Crystal, Symmetry, System, Functional, Remark, Result, measured
BaThP2O8, "C2/c, no. 15", -, r2SCAN0, -, calculated lowest direct bandgap 8.77 eV; mass per unit volume 5.78 g/cm^3; formation energy with respect to competing phases -51 meV atom⁻¹, -
I4/mmm WSi2(110) on P-3m1 CaMg2N2(0001), -, -, r2SCAN+rVV10 with HSE06 band edges, this method failed a lab check: a barrier's change between two metals on one substrate, n-type Schottky barrier 2.36 eV; p-type Schottky barrier 0.95 eV, -
chalcostibite CuSbS2, Pnma, -2.4% uniaxial strain along [010], DFT-HSE06, -, average volume per atom 21 Å3/atom, unstrained CuSbS2 (Pnma): volume = 20.69 Å³/atom (diffraction)
Mg30MnCrO32, P4/mmm, -, r2SCAN+U, -, electron effective mass 31.00 m₀, -
crystalline TaWN2 on amorphous HfSiO4, -, -, DFT-r2SCAN, a learned potential made the glass, vacuum work function of the separated metal slab 5.078 eV; unrelaxed interfacial separation energy per unit area 0.755 J/m^2, -
Si2CGe, "I-42d, no. 122", (001) in-plane biaxial strain of -2.25%, DFT-PBEsol, -, average volume per atom 14 Å3/atom, -
Ge(001) with an amorphous Ge3N4 overlayer, -, -, r2SCAN with dielectric-dependent hybrid r2SCAN band edges, doubtful; this method missed its lab check, valence band offset (barrier for holes from the semiconductor into the insulator) 2.05 eV, -
Au2PtBa6O, "P2_1/c, no. 14", -, DFT-r2SCAN, -, DOS at the Fermi level 0.57 per eV per atom, -
Hf2YN3, "I4/mmm, no. 139", -, DFT-r2SCAN, -, mass per unit volume 10.84 g/cm^3; formation energy with respect to competing phases 82 meV atom⁻¹; cohesive energy 7.08 eV/atom; DOS(E_F) 0.23 per eV per atom, -
Ag2NaLiI4, "I-42m, no. 121", -, DFT (LDA), doubtful: it includes the strain energy of another functional's geometry, "energy of mixing ΔE_mix (reference states: LiAg3I4 and LiNa3I4, both in space group I-42m) 3.645 meV atom⁻¹", -
PuH2Cl, "R-3m, no. 166", -, r2SCAN+rVV10, -, E_above_hull 0.0 meV atom⁻¹; cohesive energy 3.67 eV/atom; mass per unit volume 7.61 g/cm^3; ΔE_f with SOC -1.232 eV/atom, -
Lu2CoS2O14Te2, "P-1, no. 2", -, r2SCAN+U, -, "square root of the a-axis mean-square displacement of Te at 298 K 0.076 Å; r.m.s. amplitude of vibration of tellurium parallel to the b axis at 298 K 0.096 Å; u_rms,∥c(Te, 298 K) 0.086 Å; square root of the a-axis mean-square displacement of S at 298 K 0.084 Å; r.m.s. amplitude of vibration of sulfur parallel to the b axis at 298 K 0.087 Å; u_rms,∥c(S, 298 K) 0.084 Å", -
AgHf6As2, "P-62m, no. 189", -, DFT-r2SCAN, -, L* value 78; a* (CIELAB colour) -1; colour coordinate b* 3; chroma C* 4, -
Mo2TiSi6, "C222, no. 21", -, DFT-r2SCAN, -, electric field gradient (EFG) V_zz at titanium nuclei -2.85 ×10²¹ V/m²; η_Q(Ti) 0.05; magnitude of the Ti quadrupole coupling constant 17.0 MHz; Ti NQR frequency ν_NQR (highest line) 3.64 MHz; electric field gradient (EFG) V_zz at molybdenum nuclei -2.88 ×10²¹ V/m²; η_Q(Mo) 0.37, -
TiO2(101) (I4_1/amd)/P(010), -, -, r2SCAN+rVV10 with HSE06 band edges, -, VBM of the film relative to the substrate -3.41 eV; CBM of the film relative to the substrate -0.21 eV, -
TlFr4F5, "I4, no. 79", -, DFT-r2SCAN, -, calculated lowest direct bandgap 5.12 eV; calculated E_g^SOC 4.75 eV; calculated smallest direct gap including spin–orbit coupling (SOC) 4.81 eV, -
Sn2TiO4, "P4_2/mbc, no. 135", "Sn vacancy (V_Sn), Δμ at the growth limit of lowest defect ΔH_f", r2SCAN with HSE06 band edges, further charges may be stable, energy of formation for net charge -1 with the electron chemical potential at the VBM 3.14 eV; energy of formation for net charge -2 with the electron chemical potential at the VBM 3.29 eV, -
a-Zr16.67Si16.67O66.67 (at.%), -, "B atom occupying a Si site (B_Si), mean value for the sites sampled", DFT-HSE06, this method failed its lab check; a learned potential made the glass, acceptor ionization energy (0/−) 1.13 eV; (0/−) charge transition level below the CBM 4.44 eV, -
Sc8CP3S3, "R-3m, no. 166", -, DFT-r2SCAN, -, bare conduction-electron plasma energy E_p 3.14 eV; lowest of the three principal unscreened plasma energies 2.93 eV; lowest volume plasmon energy E_p 18.05 eV; solar absorptance of an opaque sample 60 %; daylight transmittance of a 10 nm film 57 %; hyperbolic bandwidth 0.00 eV, -
Ca3ReO6, P21/c, -, DFT-r2SCAN, -, E_above_hull 6 meV atom⁻¹; cohesive energy 5.84 eV/atom; mass per unit volume 5.23 g/cm^3; ΔE_f with SOC -2.750 eV/atom, -
AuCoSe2, "R-3m, no. 166", n-type carriers, r2SCAN with spin–orbit coupling, "The undoped crystal's own electrons and holes change the coefficient by 10 μV/K or more up to 10²⁰ per cm³ at 300 K, up to 10²⁰ at 600 K and up to 10²¹ at 900 K, and the second set's often at heavier doping and lower temperature too. Those values hang on the overlap, and on giving electrons and holes the same relaxation time. r2SCAN can close a real gap. HSE06 gives these bands a gap of 0.36 eV", thermopower at room temperature for a doping level of 1e+18 cm⁻³ -67 uV/K; thermopower at room temperature for a doping level of 1e+19 cm⁻³ -68 uV/K; thermopower at room temperature for a doping level of 1e+20 cm⁻³ -76 uV/K; thermopower at room temperature for a doping level of 1e+21 cm⁻³ -50 uV/K, -
AlCd2NaTe4, "I-42m, no. 121", -, DFT-r2SCAN, -, isotropic shear modulus μ (Hill approximation) 10.92 GPa; VRH Young's modulus 29.63 GPa; C11 48.60 GPa; C12 29.25 GPa; C13 30.09 GPa, -
W2AgO2F9, "P2/c, no. 13", -, DFT-HSE06, -, calculated energy band gap of an isolated layer 4.79 eV, -
Zn2CdSeTe2, "Cm, no. 8", "P atom occupying a Te lattice site (P_Te) (next to 2 Cd and 2 Zn), 1 of 12 replaced", PBEsol+D3, doubtful: it includes the strain energy of another functional's geometry, ΔE_sub 0.9 eV, -